{"formula": "Pt3Ga", "sg": "I4/mcm", "measured": "Pt3Ga (Pm-3m): formation enthalpy -165 kJ/mol (powder, direct synthesis calorimetry at 1373 K)", "xc": "DFT-r2SCAN", "formation energy [eV/atom]": -0.48}
{"formula": "tetragonal MnThSiN", "sg": "P4/nmm, no. 129", "xc": "r²SCAN+rVV10", "formation energy [eV/atom]": -1.06}
{"formula": "Li4TiO4", "sg": "P-43m", "xc": "r²SCANh", "formation energy [eV/atom]": -2.52}
{"formula": "tetragonal AgNd5Se8", "sg": "I-4, no. 82", "xc": "DFT-r2SCAN", "formation energy [eV/atom]": -1.97}
{"formula": "cubic Ir3Si", "sg": "Pm-3m, no. 221", "measured": "Ir3Si (I4/mcm): formation enthalpy -36.7 kcal/mol, or -0.398 eV/atom (298 K)", "xc": "DFT-PBEsol", "formation energy [eV/atom]": -0.18}
{"formula": "NaCl-type HgTe", "measured": "HgTe (F-43m): formation enthalpy -33.9 kJ/mol (298 K)", "xc": "r²SCAN+rVV10", "formation energy [eV/atom]": -0.07}
{"formula": "orthorhombic AuKO2", "sg": "Pmmm, no. 47", "xc": "r²SCAN+rVV10", "formation energy [eV/atom]": -0.94}
{"formula": "orthorhombic NiVGe", "sg": "Pnma, no. 62", "xc": "DFT-r2SCAN", "formation energy [eV/atom]": -0.40}
{"formula": "cubic ZnS", "measured": "formation enthalpy -203 kJ/mol (β)", "xc": "DFT-PBEsol", "formation energy [eV/atom]": -0.82}
{"formula": "monoclinic Cd3SSeTe", "sg": "Cc, no. 9", "xc": "PET-OMat-S (machine-learned potential)", "formation energy [eV/atom]": -0.56}
{"formula": "Cu2Al2Si3P7", "sg": "Imm2", "xc": "DFT-r2SCAN", "formation energy [eV/atom]": -0.36}
{"formula": "rhombohedral ordered AlP0.5As0.5", "sg": "R-3m, no. 166", "xc": "PET-OMat-S (machine-learned potential)", "formation energy [eV/atom]": -0.27}